Simulation summary

triclinic CaLa5Si12ON21 (P1); an estimate of Ce³⁺'s light (r²SCAN+U ΔSCF and a learned potential's force constants, scaled to measurement); predicted energy of the 5d–4f luminescence of Ce³⁺ 2.41 eV